DFT (PBEsol) predicts that rock-salt NaBr has a linear CTE α_avg (300 K) of 38.16 10⁻⁶/K, a Grüneisen parameter at room temperature of 1.634, a constant-pressure heat capacity (Cp) at room temperature of 51.26 J/(mol K) and a S at 298.15 K of 85.60 J/(mol K). Measurements on it find a linear thermal expansion coefficient of 42 10⁻⁶/K (300 K), a Grüneisen parameter of 1.65 (NaCl structure, from thermal data), a heat capacity of 51.38 J/(mol K) (298 K) and a standard entropy of 83.7 J/(mol K) (B1, 298 K). PET-MAD, harmonic, at constant volume, on a structure that the potential relaxed and DFT didn't gives AcOI (space group P4/nmm) a constant-volume heat capacity CV at 298 K (MLIP, harmonic approximation) of 69.0 J/(mol K). DFT (PBEsol) predicts that Zn₃V (space group Pm3̄m) has a lowest q = 0 optical phonon frequency ν_opt (minus sign if imaginary) of 160.9 1/cm, a linear CTE α_avg (300 K) of 12.43 10⁻⁶/K, a Grüneisen parameter at room temperature of 1.708, a constant-pressure heat capacity (Cp) at room temperature of 96.44 J/(mol K) and a S at 298.15 K of 122.88 J/(mol K). DFT (PBEsol) gives SnPd₂Lu (space group Fm3̄m) a lowest q = 0 optical phonon frequency ν_opt (minus sign if imaginary) of 78.56 1/cm, a linear CTE α_avg (300 K) of 15.92 10⁻⁶/K, a Grüneisen parameter at room temperature of 2.811, a constant-pressure heat capacity (Cp) at room temperature of 102.84 J/(mol K) and a S at 298.15 K of 183.80 J/(mol K). PET-OMAD, harmonic (on a structure that the potential relaxed and DFT didn't) predicts that K2NaP (space group Cmcm) (element: Na) has an upper-to-lower edge frequency ratio of the lowest phonon band gap (machine-learning potential, 1 if no gap) of 1.11, an EZP (ML potential) of 21.9 meV atom⁻¹, a vibrational contribution to the entropy at T = 298 K (ML potential) of 171.2 J/(mol K), a constant-volume heat capacity CV at 298 K (MLIP, harmonic approximation) of 96.4 J/(mol K), an average vibrational frequency of Na from a machine-learning potential of 150 1/cm and an rms displacement of Na along one axis at 298 K from a machine-learned potential of 0.192 Å. r2SCAN, harmonic predicts that Cu₃KS₂ (space group P3̄m1) (element: K) has a r2SCAN ratio of the top to the bottom of the first phonon gap (1 if gapless) of 1.38, a r2SCAN ZPE of 32.1 meV atom⁻¹, a harmonic vibrational entropy at 298 K from r2SCAN of 220.8 J/(mol K), a mean vibration frequency of potassium atoms with the r²SCAN meta-GGA of 92 1/cm, an average force constant of the K atoms from the r2SCAN meta-GGA of 21 N/m and a 1D u_rms(K) at 0 K (r2SCAN) of 0.0712 Å. a learned potential, harmonic, on a structure that the potential relaxed and DFT didn't predicts that Ti3O (space group P6322) has an upper-to-lower edge frequency ratio of the lowest phonon band gap (machine-learning potential, 1 if no gap) of 1.26, an EZP (ML potential) of 56.5 meV atom⁻¹ and a vibrational contribution to the entropy at T = 298 K (ML potential) of 82.0 J/(mol K). PET-OMAD-S (machine-learned potential) gives ilmenite-type MgGeO₃ (space group R3̄) (under 4 GPa) a lowest q = 0 optical phonon frequency ν_opt (minus sign if imaginary) of 199.1 1/cm, a linear CTE α_avg (300 K) of 6.811 10⁻⁶/K, a Grüneisen parameter at room temperature of 1.258, a constant-pressure heat capacity (Cp) at room temperature of 89.20 J/(mol K) and a S at 298.15 K of 69.75 J/(mol K). In experiments on MgGeO3 (R-3) at ambient pressure, the linear thermal expansion coefficient is 7.77 10⁻⁶/K (333 K, X-ray powder diffraction). In experiments on MgGeO3 (phase not stated) at ambient pressure, the standard entropy is 70.5 J/(mol K) (298 K). r2SCAN, harmonic, at constant volume predicts that TmO₃H₃ (space group P1) has a constant-volume heat capacity at 298 K (r2SCAN, harmonic approximation) of 101.5 J/(mol K). a learned potential, harmonic, at constant volume, on a structure that the potential relaxed and DFT didn't gives Pd₂YPr (space group Fm3̄m) a constant-volume heat capacity CV at 298 K (MLIP, harmonic approximation) of 98.0 J/(mol K). PET-OMAD-S (machine-learned potential) gives PtRuHfSi₂ (space group I4̄m2) a lowest q = 0 optical phonon frequency ν_opt (minus sign if imaginary) of 83.83 1/cm, a linear CTE α_avg (300 K) of 6.489 10⁻⁶/K, a Grüneisen parameter at room temperature of 1.631, a constant-pressure heat capacity (Cp) at room temperature of 110.65 J/(mol K) and a S at 298.15 K of 150.40 J/(mol K). PET-MAD, harmonic, on a structure that the potential relaxed and DFT didn't gives SrLi₈Si (space group R3̄m) (element: Sr) an upper-to-lower edge frequency ratio of the lowest phonon band gap (machine-learning potential, 1 if no gap) of 1, an EZP (ML potential) of 43.6 meV atom⁻¹, a vibrational contribution to the entropy at T = 298 K (ML potential) of 270 J/(mol K), an average vibrational frequency of Sr from a machine-learning potential of 75 1/cm, an average spring constant of strontium atoms from a machine-learned force field (MLFF) of 40 N/m and an rms displacement of Sr along one axis at 0 K from a machine-learned potential of 0.0564 Å.